Values from experiment

Researchers measured Tl4Sn5S12 (P-1, 42 atoms per cell, 293 K, diffraction) and found that its cell volume V is 1073 Å³, or 25.54 Å³ per atom. When GeO2 (P3221, 9 atoms per cell, single crystal, 295 K, single-crystal X-ray diffraction) is measured, the cell volume V is 121.8 Å³, or 13.54 Å³ per atom. Researchers measured Ca5B3O9F (Cm, 36 atoms per cell, diffraction) and found that its cell volume V is 453.4 Å³, or 12.59 Å³ per atom. Researchers measured KBeP3O9 (P212121, Z = 4, diffraction) and found that its cell volume V is 770.9 Å³, or 13.77 Å³ per atom. Researchers measured ZnFe2O4 (spinel, Fd-3m, Z = 8, X-ray diffraction) and found that its cell volume V is 601.9 Å³, or 10.75 Å³ per atom. Researchers measured EuAl2Si2 (P-3m1, 5 atoms per cell, 293 K, diffraction) and found that its cell volume V is 109.9 Å³, or 21.98 Å³ per atom. Researchers measured Sr4PtO6 (R-3c, hexagonal axes, 66 atoms per cell, diffraction) and found that its cell volume V is 977.5 Å³, or 14.81 Å³ per atom. Researchers measured Co2P2O7 (P21/c, 22 atoms per cell, 173 K, diffraction) and found that its cell volume V is 241.8 Å³, or 10.99 Å³ per atom. Researchers measured HfRhSb (MgAgAs type, F-43m, Z = 4) and found that its cell volume V is 242.5 Å³, or 20.21 Å³ per atom. Researchers measured Sr5P3ClO12 (P63/m, 42 atoms per cell, diffraction) and found that its cell volume V is 606.6 Å³, or 14.44 Å³ per atom. Researchers measured AlAsO4 (P3121, 18 atoms per cell, diffraction) and found that its cell volume V is 246.2 Å³, or 13.68 Å³ per atom. When CaC4O5N2H10 (P-1, 44 atoms per cell, 296 K, diffraction) is measured, the cell volume V is 392.6 Å³, or 8.92 Å³ per atom. Researchers measured FeSbO2F2 (C2/c, 24 atoms per cell, 293 K, diffraction) and found that its cell volume V is 315.5 Å³, or 13.15 Å³ per atom. When BI3 (P63/m, 8 atoms per cell, diffraction) is measured, the cell volume V is 311.7 Å³, or 38.96 Å³ per atom. Researchers measured MgK(PO3)3 (R3, hexagonal axes, Z = 3) and found that its cell volume V is 628 Å³, or 14.95 Å³ per atom. When Cu3SbS4 (I-42m, 16 atoms per cell, polycrystal, XRD) is measured, the cell volume V is 312 Å³, or 19.50 Å³ per atom. Researchers measured CaMn2O4 (Pbcm, 28 atoms per cell, 293 K, diffraction) and found that its cell volume V is 304.9 Å³, or 10.89 Å³ per atom. When MoTe2 (orthorhombic Td, Pmn21, Z = 4, single crystal, 12 K, Pmn2_1 setting, synchrotron single-crystal X-ray diffraction) is measured, the cell volume V is 303.7 Å³, or 25.31 Å³ per atom. Researchers measured Cu3Se2Cl2O6 (C2/m, Z = 2, 292 K, diffraction) and found that its cell volume V is 395 Å³, or 15.19 Å³ per atom. When CsCdP3O9 (Pnma, Z = 4, diffraction) is measured, the cell volume V is 907.6 Å³, or 16.21 Å³ per atom. When Ba3P2O8 (R-3m, hexagonal axes, 39 atoms per cell, diffraction) is measured, the cell volume V is 571.1 Å³, or 14.64 Å³ per atom. When LiMn2O4 (Fd-3m, 56 atoms per cell, diffraction) is measured, the cell volume V is 561 Å³, or 10.02 Å³ per atom. Researchers measured Lu2SiO5 (C2/c, 64 atoms per cell, 293 K, diffraction) and found that its cell volume V is 822.9 Å³, or 12.86 Å³ per atom. When Na3VS3O (Cmc21, 32 atoms per cell, diffraction) is measured, the cell volume V is 677.7 Å³, or 21.18 Å³ per atom. When K3RhC6N6 (Pbcn, Z = 4, 296 K, diffraction) is measured, the cell volume V is 1207 Å³, or 18.86 Å³ per atom. When Ca5(PO4)3F (fluorapatite, P63/m, Z = 2, single crystal, natural Durango crystal, minor Na, rare-earth, Cl) is measured, the cell volume V is 525.3 Å³, or 12.51 Å³ per atom. When BeO (hexagonal, P63mc, Z = 2) is measured, the cell volume V is 27.72 Å³, or 6.93 Å³ per atom. When Sr(CoP)2 (I4/mmm, Z = 2, synchrotron powder X-ray diffraction at 10 K) is measured, the cell volume V is 165.8 Å³, or 16.58 Å³ per atom. Researchers measured V3Si (A15, Pm-3n, Z = 2) and found that its cell volume V is 105.3 Å³, or 13.16 Å³ per atom. Researchers measured AgAl11O17 (β-alumina, P63/mmc, 58 atoms per cell, 4.2 K, neutron powder diffraction) and found that its cell volume V is 608.6 Å³, or 10.49 Å³ per atom. Researchers measured KHgP3O9 (P212121, Z = 4, diffraction) and found that its cell volume V is 782 Å³, or 13.96 Å³ per atom. Researchers measured BPH9N3 (P21/c, 56 atoms per cell, diffraction) and found that its cell volume V is 547.5 Å³, or 9.78 Å³ per atom.